DFT results

zinc pyroarsenate (Zn2As2O7) [#12] was studied in r²SCAN, where its bulk modulus equals 122 GPa.
Within HSE06, Al2TaC2 [Immm] is found to have a bulk modulus of 197 GPa.
Within r²SCAN, Sc8CSe3S3 [R-3m] is found to have a bulk modulus of 87 GPa.
Within r²SCAN+rVV10, C9H12N4O [#4] is found to have a bulk modulus of 13 GPa.
Within r²SCAN, VPd2 [#71] is found to have a bulk modulus of 179 GPa.
Ga3AsTeSe2 [#8] was studied in r²SCAN+rVV10, where its bulk modulus equals 45 GPa.
Within r²SCAN+rVV10, MgAs2O6 [#162] is found to have a bulk modulus of 157 GPa.
Within r²SCAN+rVV10, In2AlF5 [#15] is found to have a bulk modulus of 26 GPa.
Within r²SCAN, AlRuO4 [#14] is found to have a bulk modulus of 235 GPa.
MnFe3Pd5 [#5] was studied in r²SCAN, where its bulk modulus equals 163 GPa.
Within r²SCAN, AgIn5O8 [F-43m] is found to have a bulk modulus of 142 GPa.
Gd3MnAlS7 [#173] was studied in r²SCAN, where its bulk modulus equals 63 GPa.
Within r²SCAN, BaLa4Si3O13 [P63] is found to have a bulk modulus of 121 GPa.
Within r²SCAN+D4, indium vanadate (InVO4) [#63] is found to have a bulk modulus of 88 GPa. Experimentally, it has a bulk modulus of 69 GPa (powder, synchrotron X-ray diffraction in a diamond-anvil cell).
La4Al4SeS [#12] was studied in PET-MAD-S 1.6 (machine-learned potential), where its bulk modulus equals 64 GPa.
La3Th2Ge3 [#193] was studied in r²SCAN, where its bulk modulus equals 62 GPa.
CaRuRhSi2 [#119] was studied in r²SCAN, where its bulk modulus equals 129 GPa.
Within r²SCAN+rVV10, cryolite-type sodium yttrium chloride is found to have a bulk modulus of 25 GPa.
C24H26Co [#2] was studied in r²SCAN+rVV10, where its bulk modulus equals 10 GPa.
Zn2Mn3O8 [#186] was studied in r²SCAN+U, where its bulk modulus equals 169 GPa.
Ba2ScPt4Ga3 [#115] was studied in r²SCAN, where its bulk modulus equals 83 GPa.
Within r²SCAN, SrYCuSi3 [Fmmm] is found to have a bulk modulus of 84 GPa.
Hf2ZrAl6 [#191] was studied in GGA-PBEsol, where its bulk modulus equals 115 GPa.
Within PET-OMAD-S (machine-learned potential), B5N3P2 [#44] is found to have a bulk modulus of 247 GPa.